First-principles data

rigid-ion Morse (force field) run on Mg3ZnO4 [Pm-3m], -2% biaxial strain in the (001) plane finished: volume = 9.2 Å³/atom
r²SCAN+U run on RbCuMnF6 [P-1] finished: volume = 15.1 Å³/atom
MACE-MPA-0 (machine-learned potential) run on anhydrite (anhydrous calcium sulfate) finished: volume = 13.2 Å³/atom; vs measured: volume 12.73 Å³/atom (diffraction)
DFT (r2SCAN) run on tetragonal Pd2BaP2 [#139] finished: volume = 21.1 Å³/atom